Calculated properties

Q: What does r2SCAN+U+rVV10 give for trigonal Br9LiMn2Tl3 in #164?
A: The Fermi-level density of states g(EF) in the presence of SOC is 0.12 per eV per atom.

Task: estimate the r²SCAN result for tetragonal Al2Cu5Mg in #123.
Answer: enthalpy of formation -0.17 eV atom⁻¹

Q: What does HSE give for monoclinic As4Si2Sr3 in #15?
A: The high-frequency dielectric constant ε∞ is 8.15, the refr. index is 2.85, the birefringence δ is 0.142, the R (below Eg) is 0.232 and the electronic polarizability αe is 40.5 Å³ per formula unit.

Q: What does HSE give for C4H6N14Ni in P-1?
A: The calculated minimum direct band gap is 4.42 eV.

Task: estimate the r2SCAN+rVV10 result for hexagonal Bi2Ca6Pd in #189.
Answer: palladium 4d occupation number per atom 9.7, band center ε_4d − EF of occupied Pd states -2.78 eV, bismuth 6s occupation number per atom 1.9, band center ε_6s − EF of occupied Bi states -10.93 eV, bismuth 6p occupation number per atom 4.9 and band center ε_6p − EF of occupied Bi states -2.43 eV

Q: What does r²SCAN give for tetragonal AlAsHf4 in #97?
A: The arsenic 4p occupation number per atom is 3.6 and the band center ε_4p − EF of occupied As states is -4.47 eV.

Task: estimate the r2SCAN+rVV10 result for triclinic barium hexafluoroarsenate in #1.
Answer: average Bader charge of Ba 1.79 e, average Bader charge of As 3.25 e and average Bader charge of F -0.69 e

Task: estimate the GGA-PBEsol result for a silver atom occupying a nickel lattice site (site 1 of 2) in rhombohedral CaNi4O8 in #166 (1 of 8 replaced).
Answer: DOS within ~0.4 eV of EF 0.534 states/eV per atom, spin polarization P close to the Fermi level 30.04 %, total magnetic moment per cell 2.76 μ_B and largest local magnetic moment (spin contribution) 1.129 μ_B

Task: estimate the r²SCAN result for rhombohedral AlInO3 in #161 (under biaxial strain of -0.5% in the (0001) plane).
Answer: reciprocal of the direction-averaged inverse hole effective mass 2.534 mₑ, strain energy 0.797 meV per atom and direction-averaged in-plane stress σip (positive for tension) -2.530 GPa

Task: estimate the r²SCAN result for a pair made of an aluminum atom occupying a silicon lattice site and a carbon interstitial in 4H-carborundum in #186.
Answer: metastable (3+/2+) triple donor level above the valence band -0.06 eV

Task: estimate the r2SCAN+rVV10 result for triclinic C14H8BrFe2NO6S2 in #2.
Answer: carbon 2p occupation number per atom 2.5, occupied C 2p band center relative to the valence band maximum -6.01 eV, oxygen 2p occupation number per atom 4.4, occupied O 2p band center relative to the valence band maximum -6.98 eV, sulfur 3p occupation number per atom 4.2 and occupied S 3p band center relative to the valence band maximum -3.34 eV

Q: What does r²SCAN give for tetragonal AsNiRh in #129?
A: The highest phonon frequency ω_max is 317 1/cm, the DOS-weighted average phonon frequency ωav is 181 1/cm, the Debye characteristic temperature from the first moment of the phonon spectrum is 347 K, the widest gap in the phonon density of states is 0 1/cm, the zero-point energy is 33.6 meV per atom and the isochoric specific heat capacity (298 K) is 0.295 J/(g K).

Task: estimate the r²SCAN result for hexagonal Hf5OSn3 in #193.
Answer: absorption cross section per unit volume of a small sphere in water from 400 to 700 nm 13 μm²/μm³ and absorption cross section per unit volume of a small sphere in water from 700 to 1350 nm 6.0 μm²/μm³

Q: What does r2SCAN+U give for monoclinic FeGe2O7Pr in #14?
A: The bulk-to-shear modulus ratio is 2.45, the P-wave velocity VP is 6.36 km/s, the shear wave velocity is 3.27 km/s, the mean sound velocity vm is 3.66 km/s, the Debye temperature is 467 K and the minimum lattice thermal conductivity is 1.3 W m⁻¹ K⁻¹.

Task: estimate the r2SCAN with the coupling to phonons result for tetragonal RuSi4V11 in #121 (spin-orbit: if heavy).
Answer: Sommerfeld constant from r2SCAN with any spin-orbit coupling correction included 73.38 mJ/(mol K²)

Task: estimate the r2SCAN+U shifted to the HSE06 gap result for Cs2Co(SO4)2·6H2O in P21/c.
Answer: static refractive index n(0) 1.53, high-frequency dielectric constant ε∞ 2.34, refractive index at a wavelength of 589 nm 1.54, long-wavelength Δn 0.011, optical birefringence at 589 nm 0.011 and Abbe number Vd 77
Experimentally, it has a refractive index of 1.5132 (at 589 nm, greatest principal value, 298 K) and a size of the birefringence of 0.0075 (monoclinic Tutton's salt, single crystal, at 589 nm).

Q: What does r2SCAN+rVV10 give for K3Tb2SbTe6 in C2/m?
A: The n-type DOS effective mass is 3.0 mₑ, the effective DOS Nc (T = 300 K) is 1.3e+20 cm⁻³, the E_CB2 − E_CB1 is 0.04 eV, the hole effective mass is 1.3 mₑ, the valence-band density-of-states effective mass is 4.9 mₑ and the valence band effective density of states Nv at room temperature is 2.7e+20 cm⁻³.

Q: What does GGA-PBEsol give for Ag5In in C2/m?
A: The lowest q = 0 optical phonon frequency ν_opt (minus sign if imaginary) is 62.74 1/cm.

Task: estimate the r2SCAN+rVV10 result for trigonal Ag2CdCl9Cs3 in #164.
Answer: R at λ = 450 nm 3 %, R at λ = 550 nm 2 %, R at λ = 633 nm 6 % and R at λ = 650 nm 6 %

Q: What does r2SCAN+rVV10 shifted to the HSE06 gap give for tetragonal Ag2RbS4Sb in #121?
A: The real part of the refractive index at 589 nm with the electric field perpendicular to c is 2.75 and the nc(589 nm) is 2.50.

Task: estimate the r²SCAN result for tetragonal AuIr4Y5 in #123.
Answer: interband ε2 at 0.5 eV 96, interband ε2 at 0.75 eV 67, interband ε2 at 1 eV 49, interband ε2 at 1.25 eV 29, interband ε2 at 1.5 eV 19 and interband ε2 at 2 eV 7.9

Q: What does HSE06 + spin-orbit coupling give for the interface of AlGaSb (Al content 81.25%) with InAsSb (Sb content 31.25%) grown on InAs0.6875Sb0.3125(001)?
A: The ΔEc (InAs0.6875Sb0.3125 relative to Al0.8125Ga0.1875Sb) is -1.288 eV and the calculated band gap of Al0.8125Ga0.1875Sb is 1.315 eV.

Task: estimate the B3LYP result for sphalerite zinc telluride.
Answer: calculated minimum direct band gap 2.05 eV
In the lab, it shows a band gap of 2.25 eV (zinc blende).

Task: estimate the the study of a defect (r2SCAN+rVV10, against HSE06's band edges) result for interstitial N in Ag2HgSnS4 in Pmn21.
Answer: formation energy of the defect with the Fermi level at mid-gap, under growth conditions that favour it 3.40 eV and interstitial formation energy at mid-gap (elemental reference) 2.37 eV

Task: estimate the r2SCAN with HSE06 band edges result for an oxygen atom occupying an arsenic lattice site in hexagonal AsCuSr in #194 (at the defect's most favorable μ limit).
Answer: E_form at the VBM (q = +1) 3.36 eV, E_form at the VBM (q = 0) 3.40 eV and E_form at the VBM (q = -1) 3.76 eV

Q: What does the study of adsorption in HSE06+D4 (starting from r2SCAN's structures) give for a (010)-oriented surface of wolframite indium orthoniobate?
A: The H adsorption energy (HSE06+D4) is 0.29 eV.

Task: estimate the BLYP result for tetragonal BaO6Pb2Ti in #99.
Answer: lowest q = 0 optical phonon frequency ν_opt (minus sign if imaginary) -69.30 1/cm

Task: estimate the r2SCAN+rVV10 shifted to the HSE06 gap result for monoclinic Br6ThTl2 in #14.
Answer: static refractive index n(0) 2.01, high-frequency dielectric constant ε∞ 4.06, refractive index at a wavelength of 589 nm 2.08, long-wavelength Δn 0.014, optical birefringence at 589 nm 0.015 and Abbe number Vd 22

Q: What does SG4 give for orthorhombic Pt2Ta in #63?
A: The DOS within ~0.2 eV of EF is 0.449 states/eV per atom.

Task: estimate the G0W0 with the Wannier-Mott model (from r2SCAN) result for MgZn3S4 in P-43m (remark: with the binding by the Wannier-Mott model).
Answer: calculated optical bandgap at the G0W0/BSE level 3.88 eV and lowest direct exciton energy (G0W0+BSE) 3.88 eV
In experiments on Zn0.75Mg0.25S (alloy, P63mc), the band gap is 3.95 eV (film, 300 K, optical transmission).

Q: What does r2SCAN+U give for triclinic Fe4Mg3O24V6 in #2?
A: The elastic stiffness C11 is 219 GPa, the elastic stiffness C12 is 67.8 GPa, the elastic stiffness C13 is 68.6 GPa, the elastic stiffness C22 is 158 GPa, the elastic stiffness C23 is 61.3 GPa and the elastic stiffness C33 is 135 GPa.

Task: estimate the MVS result for hexagonal BCo6Ga2 in #189.
Answer: DOS within ~0.2 eV of EF 1.206 states/eV per atom, spin polarization P close to the Fermi level -81.66 % and largest local magnetic moment (spin contribution) 1.587 μ_B